## marcasite FeTe2
r2SCAN results
atomic volume: 25 Å³ per atom
lab value: volume = 21.44 Å³/atom (diffraction)

## Y2Pt3PdGa2 (space group P3m1)
PBEsol results
ΔEf: -1.0 eV atom⁻¹